Calculations on NaNi₂P₂ (P4/mmm) with r2SCAN+rVV10 yield a maximum local magnetic moment of 0.22 μB, a saturation magnetization of 0.08 T, an absolute value of the spin polarization at EF of 24 % and an energy of the lowest non-ferromagnetic order relative to the ferromagnetic state of 7 meV per magnetic atom. With HSE, we obtain for LiCaFeAs2 (P21/c) a maximum local magnetic moment of 3.57 μB and a saturation magnetization of 0.00 T. With r2SCAN+U, we obtain for KMoO(PO₄)Cl (P4/nmm) a maximum local magnetic moment of 0.42 μB, a saturation magnetization of 0.00 T and an energy of the lowest non-ferromagnetic order relative to the ferromagnetic state of -2 meV per magnetic atom. As measured, KMoO(PO4)Cl (C2/m) has an ordered moment of 0.54 μB (for Mo, 1.5 K, neutron powder diffraction). Calculations on LiOsO₃ (P6₃) with r²SCAN yield a maximum local magnetic moment of 1.11 μB and a saturation magnetization of 0.00 T. Calculations on RbFe₂Ni₃As₂ (R3̄m) with r²SCAN yield a maximum local magnetic moment of 3.16 μB, a saturation magnetization of 0.00 T, an absolute value of the spin polarization at EF of 0.0 % and an energy of the lowest non-ferromagnetic order relative to the ferromagnetic state of -7 meV per magnetic atom. Calculations on PaGeTe (I4/mmm) with r²SCAN (remark: the magnetic order is undecided) yield a maximum local magnetic moment of 0.46 μB, a saturation magnetization of 0.00 T, an absolute value of the spin polarization at EF of 0.0 % and an energy of the lowest non-ferromagnetic order relative to the ferromagnetic state of -3 meV per magnetic atom. With r2SCAN+U, we obtain for Rb₂KMnO₄ (Imm2) (remark: the magnetic order is undecided) a maximum local magnetic moment of 1.55 μB, a saturation magnetization of 0.14 T and an energy of the lowest non-ferromagnetic order relative to the ferromagnetic state of 0.0 meV per magnetic atom. With r²SCAN, we obtain for Mn2Co3As (P-3m1) a maximum local magnetic moment of 3.29 μB, a saturation magnetization of 1.66 T, an absolute value of the spin polarization at EF of 100 % and an energy of the lowest non-ferromagnetic order relative to the ferromagnetic state of 90 meV per magnetic atom.